{"compound": "PbTe", "space_group": "No. 194", "measured": "PbTe (Fm-3m): volume = 33.73 Å³/atom (diffraction)", "method": "hybrid DFT (HSE06)", "volume [Å³ per atom]": 35.2}
{"compound": "Sr2OsH6", "space_group": "No. 225", "method": "DFT (r2SCAN)", "volume [Å³ per atom]": 12.3}
{"compound": "La2TeS", "space_group": "No. 194", "method": "DFT (PBEsol)", "volume [Å³ per atom]": 28.5}
{"compound": "C4Br4S3", "space_group": "P-1", "system": "at 1 GPa", "method": "rVV10", "volume [Å³ per atom]": 21.1}
{"compound": "GaAl4SbAs4", "space_group": "No. 44", "system": "under 6 GPa pressure", "method": "PET-OMAD-S (machine-learned potential)", "volume [Å³ per atom]": 22.1}
{"compound": "NiSi2P3", "space_group": "No. 44", "system": "+3% uniaxial deformation along [001]", "method": "PET-MAD-S 1.6 (machine-learned potential)", "volume [Å³ per atom]": 17.3}
{"compound": "Ti2Nb2NiAl7", "space_group": "No. 44", "method": "DFT (r2SCAN)", "volume [Å³ per atom]": 15.3}
{"compound": "RbLiCuF6", "space_group": "No. 74", "method": "DFT (r2SCAN)", "volume [Å³ per atom]": 13.7}